Computed values

According to revPBE+D3(BJ), Ga2AlAs3 (space group No. 119) (ε_[100] = +2.25%, uniaxial) has a calculated minimum direct band gap of 0.756 eV. According to PBEsol, zinc-blende BeSe (space group F-43m) has a calculated minimum direct band gap of 4.312 eV. When it is measured, the smallest direct gap is 5.5 eV (zincblende, direct gap at zone centre). According to rev-vdW-DF2, AlSb (space group F-43m) has a calculated minimum direct band gap of 1.319 eV. In experiments on it, the smallest direct gap is 2.3 eV (zincblende, 295 K, critical point E0, electroreflectance). At the PBEsol level, In2GaN3 (space group No. 8) (remark: doubtful: the gap is so narrow that the bands may be crossed or inverted) shows a calculated minimum direct band gap of 0.144 eV. At the HSE06 level, xenotime YPO4 (space group I41/amd) shows a calculated minimum direct band gap of 8.056 eV. Experiment gives it an optical gap of 8.55 eV (powder, 7 K, exciton peak in VUV luminescence excitation spectrum). At the HSE06 level, ordered In0.5Ga0.5N (space group No. 160) (uniaxial [0001] strain of +1%, laterally clamped) shows a calculated minimum direct band gap of 1.230 eV. Experiment gives In0.5Ga0.5N (alloy, wurtzite, P63mc) a band gap of 1.75 eV (film, 295 K, optical absorption). At the PBE level, rock-salt NaF (space group Fm-3m) (-3% uniaxial strain along [110]) shows a calculated minimum direct band gap of 6.103 eV. Experimentally, unstrained NaF (Fm-3m) has a band gap of 11.5 eV (approximate value). According to HSE06, wurtzite carborundum has a calculated minimum direct band gap of 5.061 eV. As measured, SiC (3C, F-43m) has a smallest direct gap of 6.0 eV (298 K). According to LDA, boron nitride (space group No. 42) (biaxially strained by +1.5% in the (010) plane) has a calculated minimum direct band gap of 4.309 eV. Experiment gives BN (hexagonal (h-BN), P63/mmc) a smallest direct gap of 6.4 eV (film, 300 K, photocurrent spectroscopy). According to PBEsol, Mg5Zn2O7 (space group No. 166) (ε_[11-20] = +1.5%, uniaxial) has a calculated minimum direct band gap of 2.926 eV. At the GW (G0W0 from PBE) level, hexagonal diamond elemental silicon (space group No. 194) ([1-100]–[11-20] shear strain: +2.25%) shows a calculated minimum direct band gap of 1.514 eV. Experimentally, unstrained Si (diamond, Fd-3m) has a smallest direct gap of 3.4 eV (approximate). At the PBE0@PBE level, ordered ZnSe0.5Te0.5 (space group No. 115) (biaxially strained by -3.6% in the (001) plane) shows a calculated minimum direct band gap of 2.558 eV. Experimentally, unstrained ZnSe0.5Te0.5 (alloy, F-43m) has a band gap of 2.3 eV. According to HSE03, the (110) surface of Si2CGe (space group I-42d) (8.8 Å film) has a calculated minimum direct band gap of 0.563 eV. At the LAK level, magnesium metasilicate(100) (space group No. 12) (film 18.8 angstroms in thickness) shows a calculated minimum direct band gap of 5.420 eV. Measurements on bulk MgSiO3 (enstatite, Pbca) find a band gap of 8.8 eV (300 K, normal-incidence specular reflectance). At the PBE0 level, HfSi2O6 (space group No. 21) (biaxially strained by -1.6% in the (100) plane) shows a calculated minimum direct band gap of 7.594 eV. At the PBE0@PBE level, wurtzite cadmium monosulfide (biaxially strained by +1.5% in the (0001) plane, cell otherwise fixed) shows a calculated minimum direct band gap of 2.758 eV. In experiments on unstrained CdS (P63mc), the band gap is 2.42 eV. At the PBE0@PBE level, rock-salt BaSe (space group Fm-3m) (+1.5% biaxial strain in the (001) plane, other dimensions held) shows a calculated minimum direct band gap of 3.719 eV. Measurements on unstrained BaSe (NaCl structure, Fm-3m) find a smallest direct gap of 3.66 eV (2 K, at X). According to B3PW91, TiPdSn (space group No. 216) (using the HfPdSn cell parameters) has a calculated minimum direct band gap of 2.044 eV. According to SCAN, Ge4Se3Te (space group Pm) (-1.2% biaxial strain in the (001) plane) has a calculated minimum direct band gap of 0.863 eV. According to HSEsol, vacancy-ordered double perovskite cesium hexaiodotellurate(IV) (at a pressure of 1.5 GPa) has a calculated minimum direct band gap of 2.112 eV. At the PW91 level, InGaAl2Se6 (space group R3) shows a calculated minimum direct band gap of 0.371 eV. At the PBEsol level, AlB2N3 (space group No. 119) (biaxially strained by +0.8% in the (001) plane) shows a calculated minimum direct band gap of 3.396 eV. According to PBE, Ba3B2P4 (space group No. 19) has a calculated minimum direct band gap of 1.571 eV. According to HSE06@PBE, B1 lithium bromide has a calculated minimum direct band gap of 6.294 eV. Experimentally, LiBr (Fm-3m) has a band gap of 7.6 eV (NaCl structure).